Simulation summary

## Zr4AgIn3 (P4/mmm)
r2SCAN results
elastic stiffness coefficient c$_{33}$: 142.2 GPa
elastic stiffness coefficient c$_{44}$: 75.85 GPa
ν$_{H}$: 0.296
longitudinal sound velocity v$_{l}$ (polycrystalline): 4.591 km/s
polycrystalline transverse sound velocity: 2.472 km/s
Θ$_{D}$ (elastic): 296.1 K

## perovskite KZnF3 (Pm-3m)
optB86b-vdW results
elastic stiffness coefficient c$_{33}$: 134 GPa
elastic stiffness coefficient c$_{44}$: 34.2 GPa
elastic stiffness coefficient c$_{66}$: 34.2 GPa
experimental value: C44 38.1 GPa

## NiLaO$_{6}$Br (P312)
PBEsol results
remark: not the ground state
elastic stiffness coefficient c$_{33}$: 183.6 GPa
elastic stiffness coefficient c$_{44}$: 55.32 GPa

## Ta2NbSb (P42/mmc)
PBEsol results
elastic stiffness coefficient c$_{33}$: 354.9 GPa
elastic stiffness coefficient c$_{44}$: 73.03 GPa
ν$_{H}$: 0.300
longitudinal sound velocity v$_{l}$ (polycrystalline): 4.895 km/s
polycrystalline transverse sound velocity: 2.618 km/s
Θ$_{D}$ (elastic): 332.4 K